tetragonal ZrCdN2 (I4_1/amd, no. 141), lattice parameters set to MgZrN2 values
functional: GGA-PBEsol
isotropic shear modulus μ (Hill approximation): 113.3 GPa
Young's modulus (Voigt–Reuss–Hill average): 303.4 GPa
c11: 550.2 GPa
c12: 213.1 GPa
c13: 215.8 GPa

tetragonal RhNi12Fe3 (P4/mmm, no. 123)
functional: r²SCAN
product of resistivity and electron mean free path along the least favourable axis: 11.5 ×10⁻¹⁶ Ω m²
degree of transport spin polarisation: 68 %

hexagonal RhSc6As2 (P-62m, no. 189)
functional: r²SCAN
absorptive part of the interband relative permittivity at 3 eV: 11
absorptive part of the interband relative permittivity at 5 eV: 7.8

BaCu2F8 (C2)
functional: r2SCAN + SOC
remark: The undoped crystal's own electrons and holes change the coefficient by 10 μV/K or more up to 10¹⁹ per cm³ at 900 K, and the second set's often at heavier doping and lower temperature too. Those values hang on the gap, and on giving electrons and holes the same relaxation time. r2SCAN usually makes a gap too narrow. HSE06 gives these bands a gap of 3.42 eV; The holes are so heavy that they may hop rather than move in bands, which the calculation assumes
thermopower S (undoped, T = 600 K): 214 uV/K
thermopower S (undoped, T = 900 K): 220 uV/K

Ba2ZnS3 (Pnma), (101) surface, ending in half a plane of Zn over 2 S
functional: r2SCAN+rVV10
surface energy γ: 0.75 J m⁻²

orthorhombic CuFe (Cmme, no. 67)
functional: r2SCAN + SOC
Cu orbital magnetic moment (spin quantization axis along b): 0.004 μ_B
orbital moment of Cu for a-axis magnetisation: 0.005 μ_B

LaRh3Si7 (R-3c)
functional: r²SCAN
real part of the dielectric function at 633 nm: 17
imaginary part of the relative permittivity at 633 nm: 18

cubic Ti3Sb, -2.4% isotropic strain within the (001) plane
functional: GGA-PBEsol
V/N: 16.5 Å³/atom
measured: unstrained Ti3Sb (Pm-3n): volume 17.76 Å³/atom (diffraction)

B2 plutonium antimonide
functional: TM
V/N: 25.5 Å³/atom
measured: PuSb (Fm-3m): volume 30.15 Å³/atom (diffraction)

hexagonal BaHSI (P6_3mc, no. 186)
functional: PET-OMAD-S (machine-learned potential)
lowest optical phonon frequency at Γ (imaginary shown as negative): 28.99 cm⁻¹

alpha-niobium hemicarbide (Pnma, no. 62), substitutional B on the C site, 1-in-8 replacement
functional: rev-vdW-DF2
remark: doubtful: it includes the strain energy of another functional's geometry
energy of substitution: 0.86 eV

rhombohedral Al2Ga5P4Sb3 (R3m, no. 160), -2.4% isotropic strain within the (10-10) plane
functional: GGA-PBEsol
V/N: 23.0 Å³/atom

ZnSe(110) on an Ag2O(110) substrate, fit 2
functional: r2SCAN+rVV10 with HSE06 band edges
valence-band offset (film minus the substrate): -0.239 eV
conduction-band offset (film minus the substrate): 1.07 eV

Na3Sc2InSe6 (C2/m)
functional: r²SCAN
CBM effective mass: 0.71 m_e

monoclinic Ti2Sm3NaSb2O14 (C2/m, no. 12)
functional: r²SCAN
m_h* along b: 1.1 m_e
valence-band hole effective mass at an angle of 20° to the reciprocal axis c*: 1.1 m_e
m_h* along [10−1]: 44 m_e

orthorhombic SnCdP14 (Pnma, no. 62)
functional: HSE
computed band-gap energy (incl. SOC): 2.02 eV

hexagonal titanium monoarsenide (TiAs) (P-6m2, no. 187), -3% isotropic strain within the (0001) plane
functional: AM05
V/N: 16.4 Å³/atom

A15 Nb3Te
functional: WC
remark: doubtful: it includes the strain energy of another functional's geometry
E_form: -0.23 eV atom⁻¹

TiSnF6 (C2/c), holes
functional: HSE06 + SOC
Seebeck coefficient S at T = 300 K and doping concentration 1e+18 cm⁻³: 629 uV/K
Seebeck coefficient S at T = 300 K and doping concentration 1e+19 cm⁻³: 432 uV/K
Seebeck coefficient S at T = 300 K and doping concentration 1e+20 cm⁻³: 243 uV/K
Seebeck coefficient S at T = 300 K and doping concentration 1e+21 cm⁻³: 89 uV/K

ScSb3Te6 (P-1)
functional: r2SCAN+rVV10
mass density: 6.01 g cm⁻³
formation energy with respect to competing phases: 3 meV/atom
E_coh per atom: 3.22 eV atom⁻¹

SrSi6N8(100) on top of PbS(100)
functional: r2SCAN+rVV10
work per unit area to separate the interface into two free surfaces: 1.16 J m⁻²
shortest nearest-neighbor distance across the interface: 2.15 Å
interfacial dipole: 1.02 eV

Sb(0001) bonded to La2SiO5(−101)
functional: r2SCAN+rVV10
remark: this method failed a lab check: a work of adhesion's change between two substrates
reversible work per unit area to separate the interface into two free surfaces: 0.35 J m⁻²
adhesion work (no more than twice the surface energy of the metal): 0.35 J m⁻²
contact angle: 80 °

Sb2Se3(100) on a Sb2S3(100) substrate
functional: r2SCAN+rVV10 with HSE06 band edges
valence-band offset (film minus the substrate): 0.245 eV
conduction-band offset (film minus the substrate): -0.199 eV

Ba on 3C-SiC(001)
functional: r²SCAN
interfacial energy γ: 1.46 J m⁻²

tetragonal Ru3V2Sc (P4/mmm, no. 123)
functional: r²SCAN
real part of the dielectric function at 633 nm: 19
imaginary part of the relative permittivity at 633 nm: 45

rhombohedral AuAgF2 (R-3m, no. 166)
functional: r²SCAN
plasma frequency: 1.37 eV
root-mean-square Fermi velocity: 2.66 ×10⁵ m/s
ρ_0λ product: 78.1 ×10⁻¹⁶ Ω m²
smallest intraband plasma frequency: 1.32 eV
largest principal value of ω_p: 1.46 eV
ρλ along the most favorable axis: 75.7 ×10⁻¹⁶ Ω m²

tetragonal Ti2SiAs3 (P-4m2, no. 115), neutral antisite As on the Si sublattice, 48-atom host supercell, chemical potentials taken from the elemental phases
functional: MACE-MPA-0 (machine-learned potential)
ΔE_f: 0.32 eV

monoclinic Al3Ta2Ti4C3 (C2/c, no. 15)
functional: r²SCAN
V/N: 13.9 Å³/atom

Zr3In/InGaP2(001)
functional: r²SCAN
interfacial energy γ: -0.81 J m⁻²

monoclinic Ag4Sr3Si2 (C2/m, no. 12)
functional: r²SCAN
V_zz(Si): -1.55 ×10²¹ V/m²
η_Q(Si): 0.75

orthorhombic caesium lead bromide
functional: AM05
c33: 21.2 GPa
c44: 5.2 GPa
c66: 6.1 GPa

rhombohedral Al3Mg2Ge (R-3m, no. 166)
functional: r²SCAN
product of resistivity and electron mean free path along the least favourable axis: 9.66 ×10⁻¹⁶ Ω m²